Computed values

Calculations on TlGeCl$_{3}$ (R3c) with r2SCAN yield an average volume per atom of 30.6 Å³ per atom.
With r²SCAN0, we obtain for NaMgCl3 (R-3) a calculated minimum vertical gap between the valence and conduction bands of 8.03 eV, a ρ$_{calc}$ of 2.26 g/cc and a decomposition energy ΔE$_{d}$ (compound minus competing phases) of 6 meV/atom.
With r2SCAN, we obtain for strontium hydride fluoride (P$\bar{6}$2m) an average volume per atom of 14.1 Å³ per atom.
Calculations on CoCuNaS$_{2}$ (P3m1) with r2SCAN yield an E$_{f}$ of -0.69 eV per atom.
With r2SCAN, we obtain for HfLuAs$_{2}$ (P$\bar{4}$m2) a ρ$_{calc}$ of 7.27 g/cc, a decomposition energy ΔE$_{d}$ (compound minus competing phases) of 621 meV/atom, a cohesive energy of 4.91 eV per atom and a density of states at the Fermi level of 0.58 per eV per atom.
Calculations on V$_{5}$Cs$_{2}$O$_{13}$ (I4mm) with r2SCAN yield a ρ$_{calc}$ of 3.39 g/cc, a decomposition energy ΔE$_{d}$ (compound minus competing phases) of -6 meV/atom and a cohesive energy of 5.66 eV per atom. In the lab, it shows a density of 3.39 g/cm³ (tetragonal).
With PBE, we obtain for CoNiSi (Pnma) (remark: doubtful: the average over energy may be far from the value at the Fermi level itself, and can even change the other way) a D(E) averaged from about 0.4 eV below to about 0.4 eV above E$_{F}$ of 0.745 states/eV per atom.
With r²SCAN+rVV10, we obtain for Li2PO2N (Cmc21) an E$_{f}$ of -2.09 eV per atom.
Calculations on RbSbS$_{2}$ (P$\bar{1}$) with r2SCAN yield an electron DOS mass of 3.138 m₀, a m*$_{e}$ along the lightest axis of 0.364 m₀, an electron effective mass in the heaviest direction of 4.037 m₀, a CB to CB+1 separation ΔE at the CBM k-point of 0.22 eV, a density of states effective mass of holes m$_{dh}$ of 5.383 m₀ and a smallest principal effective mass of holes of 2.555 m₀.
Calculations on Bi$_{2}$Au$_{2}$Li$_{3}$Na (Pm) with PBE yield an E$_{f}$ of -0.40 eV per atom.
With PBE, we obtain for SnCoNa$_{2}$O$_{4}$ (C2/m) (remark: doubtful) a harmonic mean of the directional hole effective masses of 5.333 m₀.
With G0W0 from HSE06, we obtain for manganese monoxide (P$\bar{6}$m2) (start: HSE06) a HSE06+G0W0 band gap of 3.64 eV, a smallest direct QP gap between same-spin bands from one-shot GW on HSE06 of 3.73 eV, a CBM exchange splitting (G0W0, HSE06 starting point) of 0.00 eV and a valence band edge spin splitting (HSE06+G0W0) of 0.00 eV. Experimentally, MnO (Fm-3m) has a band gap of 3.6 eV.